r²SCAN+SOC gives hexagonal MnNb3S6 in P6322 a magnetocrystalline anisotropy constant of -0.26 MJ/m³, a MAE of -0.30 meV per magnetic atom and a spin magnetization of 0.27 T.
a dielectric-dependent hybrid+SOC gives β-Ga1.75Al0.25O3/β-Al0.25In0.25Ga1.5O3, strained to β-Ga2O3 (−201) (remark: this method failed a lab check: barrier for holes) an E_v(β-Ga1.75Al0.25O3) - E_v(β-Al0.25In0.25Ga1.5O3) of -0.104 eV.
r2SCAN meta-GGA predicts that rhombohedral BKS2 in R-3c has a r2SCAN gap without SOC of 3.06 eV.
r²SCAN+SOC gives anti-K2NiF4-type As2Ca4O a 900 K thermoelectric power (TEP) without doping of -358 μV/K.
SevenNet-l3i5+D3(BJ) (machine-learned potential) predicts that 3R-CCl2Lu2 (pressure: 3 GPa) has a frequency of the lowest Γ-point optical mode (negative values denote imaginary frequencies) of 82.19 cm-1.
r2SCAN meta-GGA predicts that orthorhombic CaEr2S4 in Pnma has a closest Er–S contact distance of 2.68 angstrom and a closest Ca–S contact distance of 2.87 angstrom.
r²SCAN+rVV10 with HSE06 band edges gives Fddd Sc2Se3(001) on top of F-43m ZnS(110) an E_v(Sc2Se3) - E_v(ZnS) of 0.97 eV and an E_c(Sc2Se3) - E_c(ZnS) of -1.19 eV.
MACE-MPA-0 (machine-learned potential) gives BaPt3Cu2 in P6/mmm an average volume per atom of 18.6 A^3/atom.
r²SCAN+rVV10 with HSE06 band edges predicts that Nb(110) on HfO2(110) (polar orthorhombic hafnia structure) has a Φ_Bn of 1.96 eV.
HSE06 hybrid DFT gives orthorhombic ordered In0.4Ga0.6P0.4As0.6 in Imm2 a calculated E_g of 1.10 eV.
r2SCAN meta-GGA gives orthorhombic InMg3Rh2 in Cmmm an absorption cross section per unit volume of a small sphere in water from 400 to 700 nm of 22 μm²/μm³ and an absorption cross section per unit volume of a small sphere in water from 700 to 1350 nm of 6.3 μm²/μm³.
r2SCAN meta-GGA gives monoclinic SSeY in P21/c a spectral position of the reflectivity minimum of 700 nm and a dip reflectivity R_dip of 42 %.
r2SCAN meta-GGA gives Sc5PtZn4 in P4/mmm an Im ε_inter at ħω = 3 eV of 9.5 and an Im ε_inter at ħω = 5 eV of 9.8.
r²SCAN+rVV10 gives monoclinic ordered Sn0.5Ge0.5Cl2 in C2/m an average volume per atom of 27.3 A^3/atom.
SevenNet-0+D3(BJ) (machine-learned potential) gives trigonal As2F2O6Zr in P-3m1 a frequency of the lowest Γ-point optical mode (negative values denote imaginary frequencies) of -31.14 cm-1.
r2SCAN meta-GGA predicts that N on O's site next to N on O's site in alpha-quartz SiO2 in P3221 has an association energy ((N_O–N_O)• from N_O× + N_O•, positive = bound) of 1.94 eV, an association energy ((N_O–N_O)′ from N_O′ + N_O×, positive = bound) of 0.38 eV and an association energy ((N_O–N_O)′′ from N_O′ + N_O′, positive = bound) of -0.84 eV.
AM05 predicts that D022 Al3V has a ΔH_f of -0.28 eV/atom. Experimentally, it has a formation enthalpy of -111 kJ/mol, or -0.288 eV per atom (at 298 K, by calorimetry).
r2SCAN meta-GGA predicts that Sc4AuSnO in Cmcm has a ΔH_f of -1.43 eV/atom.
r2SCAN meta-GGA predicts that Rb2IrF6 in P-3m1 has a root-mean-square displacement of Rb along one axis at 298 K of 0.139 angstrom, a root-mean-square displacement of Ir along one axis at 298 K of 0.109 angstrom and a root-mean-square displacement of F along one axis at 298 K of 0.152 angstrom.
SevenNet-l3i5 (machine-learned potential) predicts that tetragonal Co2NiTi in I-4m2 has a frequency of the lowest Γ-point optical mode (negative values denote imaginary frequencies) of 167.4 cm-1.
r2SCAN meta-GGA predicts that wurtz-stannite Cu2FeS4Si (T/K = 300) has a median phonon MFP for thermal transport of 150 nm, a κ-weighted median phonon speed of 2.7 km s⁻¹ and a median lifetime of heat-carrying phonons of 43 ps.
DD-r²SCANH gives cubic AuGaTi in F-43m (same cell size and shape as HfAuGa) a calculated direct band gap of 1.164 eV.
r2SCAN meta-GGA gives hexagonal Al3In2RhSc3 in P-62m an Im ε_inter at ħω = 3 eV of 13 and an Im ε_inter at ħω = 5 eV of 9.1.
r²SCAN+U predicts that tetragonal CrF6Sr2 in P42/mnm has an energy above the convex hull of 141 meV/atom and a D_calc of 3.73 g cm⁻³.